First-principles data

1. O7Sb2Zn2 (C2/m): r2SCAN meta-GGA density 5.165 g/cm³, mean distance to the nearest neighbour 1.923 Å, lattice constant a 6.235 Å, lattice constant b 9.524 Å, lattice constant c 5.278 Å, β of the conventional cell 93.90 °
2. BaMgSbF (P4/nmm): r2SCAN meta-GGA density 4.811 g/cm³, mean distance to the nearest neighbour 2.777 Å, lattice constant a 4.606 Å, lattice constant c 9.839 Å, mean distance from the Sb site to its 4 nearest neighbours 2.878 Å [lab value: a = 4.573, c = 9.818 Å (LaOAgS-type (1111) tetragonal, 293 K, powder XRD)]
3. non-crystalline 46.3B2O3-37.4SiO2-16.3Al2O3 (mol%): r2SCAN+rVV10 (remark: a learned potential made the glass) density 2.143 g/cm³, Young's modulus 45.129 GPa, mean coordination of the cations 3.504, mean bond length 1.530 Å, formation energy -2.737 eV/atom
4. GeO7Ru2 (P2_1/c): r2SCAN+rVV10 density 6.38 g/cm³, energy above competing phases 9 meV/atom, cohesive energy 5.05 eV/atom
5. Y4Sb3Se (Cmmm): GGA-PBEsol density 6.09 g/cm³, energy above competing phases 4 meV/atom, states at Fermi level 0.24 per eV per atom
6. ZrTiIn2 (I4/mmm): r2SCAN meta-GGA density 7.43 g/cm³, energy above competing phases 16 meV/atom, cohesive energy 4.14 eV/atom, states at Fermi level 0.59 per eV per atom
7. AlBN2 (P-4m2): GGA-PBEsol density 3.386 g/cm³, mean distance to the nearest neighbour 1.693 Å, lattice constant a 2.796 Å, lattice constant c 4.128 Å, mean distance from the N site to its 2 nearest neighbours 1.643 Å
8. Mn2O21Pb7Si6 (R3c): r2SCAN meta-GGA density 6.59 g/cm³, energy above competing phases 12 meV/atom, cohesive energy 5.42 eV/atom
9. AsC3Hf2Nb2 (P6_3/mmc): GGA-PBEsol density 10.39 g/cm³, energy above competing phases 14 meV/atom, states at Fermi level 0.51 per eV per atom
10. HfSiO4 (I41/amd): r2SCAN meta-GGA density 6.95 g/cm³, energy above competing phases -40 meV/atom, cohesive energy 7.18 eV/atom [lab value: density 6.97 g/cm³ (hafnon, calculated from X-ray cell, synthetic)]
11. a-Fe71B23C6: r2SCAN meta-GGA (remark: a learned potential made the glass) density 7.174 g/cm³, mean coordination 11.865, mean bond length 2.416 Å, formation energy 0.046 eV/atom
12. GeO2Si2 (P4_2/mcm): r2SCAN meta-GGA density 3.02 g/cm³, energy above competing phases 303 meV/atom, cohesive energy 5.29 eV/atom